Simulation summary

OFR2 gives MnBaAs2O8 in C2/m (remark: not the ground state) a largest spin moment on one atom of 2.671 μB.

r²SCAN+rVV10 gives GeCu2O4 in C2/c a largest spin moment on one atom of 0.689 μB. As measured, GeCu2O4 (I41/amd) has an ordered moment of 0.89 μB (for Cu, 2 K, neutron powder diffraction).

DFT-PBEsol gives PtU in Cmcm (+3.6% biaxial strain parallel to (001), zero out-of-plane strain) (remark: doubtful: a label or description may not fit the structure that was computed) a largest spin moment on one atom of 1.061 μB.

rSCAN gives AlRuSc2O6 in R-3 a largest spin moment on one atom of 0.852 μB.

DFT-r2SCAN predicts that CuCaO2 in Pmmn has a largest spin moment on one atom of 0.622 μB. In the lab, CuCaO2 (P4/mmm) shows an ordered moment of 0.51 μB (for Cu).

DFT-HSE06 predicts that CrMo2NbN2 in P4mm (+3% biaxial strain parallel to (001), zero out-of-plane strain) (remark: doubtful) has a largest spin moment on one atom of 3.016 μB.

DFT-PBEsol gives SnMnLi2Se4 in I-4 (ε_biax = -1.5% in the (110) plane) a largest spin moment on one atom of 4.112 μB, an energy relative to the unstrained cell of 1.844 meV/atom and a mean in-plane stress, positive in tension of -0.748 GPa.

DFT-HSE06 gives NbMnSc2O7 in Cm a largest spin moment on one atom of 3.335 μB.